DFT results

formula, space group, case, functional, remark, result, lab value
YCuSe2, P3m1, -, Boltzmann equation in PBEsol, -, isotropic average of κ_ph at T = 300 K from the Peierls-Boltzmann equation at the PBEsol level 4.41 W m⁻¹ K⁻¹, -
Bi2AlSe4Br, C2/m, -, r2SCAN+D4, -, volume 26.4 Å³/atom, -
Cs2Pd3Bi3, P-6m2, "wavelength: 633, thickness: 10", r2SCAN+rVV10, -, lowest plasma energy E_p over electric-field directions 1.31 eV; transparency bandwidth above the lowest plasmon energy 0.00 eV; spectral reflectance at 633 nm 42 %; plasmonic quality factor −ε_1/ε_2 at 633 nm 0.00; CIE 1976 lightness (L*) 66; CIELAB a* 8, -
RbTaF6, R-3, -, r2SCAN+rVV10, -, volume 15.4 Å³/atom, -
SiRuGe, P4/nmm, -, PBEsol, without LO-TO splitting, highest phonon wavenumber at q = 0 (without LO–TO splitting) 451 cm^-1, -
KN3, R-3m, -, r2SCAN+rVV10, -, magnetization M 0.00 Bohr magnetons per atom, -
Ti3In, Pm-3m, -, r2SCAN, -, magnetization M 1.16 Bohr magnetons per atom, -
Lu2O3, Pnma, -, HSE06, -, calculated direct gap E_g^dir 5.68 eV; mass density 9.97 g/cm3; energy relative to competing phases 119 meV atom⁻¹, "Lu2O3 (Ia-3): band gap = 5.5 eV (optical edge); Lu2O3 (cubic, Ia-3): density = 9.42 g/cm³ (293 K)"
ordered Ga0.5Al0.5N, R3m, (0001) plane strained biaxially by -0.8%, r2SCAN, -, harmonic mean of the directional hole effective masses 0.522 m_0; strain energy per atom 2.358 meV atom⁻¹; mean in-plane stress σ_∥ (positive = tensile) -4.116 GPa, -
ThRhSbN, P4/nmm, -, r2SCAN, -, formation energy from the elements -1.29 eV atom⁻¹, -
sphalerite-type CdSe, -, -, HSE06, -, calculated energy band gap 1.57 eV, "band gap = 1.7 eV (sphalerite, 300 K, direct)"
BaBeBP2, Pmc21, -, r2SCAN, -, a* − b* 8, -